Task: estimate the HSE06 hybrid DFT result for CoRhF6 (space group C2).
Answer: sizes of the largest moments within atomic spheres (Co) 2.68 μB and sizes of the largest moments within atomic spheres (Rh) 0.62 μB

Q: What does RPA@r2SCAN give for orthorhombic InPd₄Sn (space group Cmmm, orthorhombic)?
A: The formation energy is -0.54 eV per atom.

Q: What does r2SCAN+rVV10 give for KLaSiS4 (space group P21) (remark: without LO-TO splitting)?
A: The highest zone-center phonon frequency is 564 cm⁻¹.

Q: What does r2SCAN meta-GGA give for tetragonal Ir₄MnTi₃ (space group P4/mmm, tetragonal)?
A: The net magnetic moment is 0.75 μB per atom.

Q: What does r2SCAN shifted to the HSE06 gap give for tetragonal GaSr₂SbO₆ (space group I4/m, tetragonal)?
A: The refractive index at long wavelengths is 1.93, the electronic permittivity is 3.72, the refractive index at 589 nm is 1.96, the birefringence at long wavelengths is 0.005, the birefringence at 589 nm is 0.004 and the Abbe number is 34.

Task: estimate the r2SCAN meta-GGA result for a tetragonal Fe₂Mn₂WTiSi₂(110) slab (space group I-42d, tetragonal) (non-spin-polarized).
Answer: surface energy 3.04 J/m²

Q: What does DFT (PBEsol) give for tetragonal Hf₂N₂O (space group I4/mmm, tetragonal) (remark: doubtful: two programs disagree under PBEsol)?
A: The mean linear thermal expansion coefficient at 300 K is 0.535 10⁻⁶/K and the mean Grüneisen parameter at 300 K is 0.149.

Task: estimate the r2SCAN+D3(BJ) result for trigonal WVS₃Se (space group P3m1, trigonal) (under an applied pressure of 4 GPa).
Answer: change in volume -6.691 %

In the lab, CrPt3 (Pm-3m) shows a net moment of 0.63 μB/atom (from the magnetisation, on an annealed alloy).
Q: What does B3LYP give for L12 CrPt3 (space group Pm-3m) (remark: in its own antiferromagnetic order)?
A: The net magnetic moment is 0.00 μB per atom.

Experimentally, unstrained TaGdO4 (C2/c) has a saturation moment per atom of 1.147 μB (powder, saturating magnetisation at 2 K and 9 T).
Task: estimate the DFT (PBEsol) result for M'-type TaGdO₄ (applied [010]–[100] shear of +3%).
Answer: net magnetic moment 1.17 μB per atom

Task: estimate the r2SCAN+rVV10 result for the Mössbauer signal from 121Sb nuclei in chalcostibite CuSbS₂.
Answer: isomer shift against InSb (Sb) -5.18 mm/s, quadrupole coupling (Sb) 10.72 mm/s, field gradient Vzz (Sb) -24.5 ×10²¹ V/m² and field gradient's asymmetry (Sb) 0.11

Task: estimate the PET-OMat-S+D3(BJ) (machine-learned potential) result for a neutral P-on-As antisite (next to 4 Nb and 2 Ta) in Ta2Nb4As3P3 (space group C2) (36-atom cell, from the pure elements).
Answer: formation energy -0.71 eV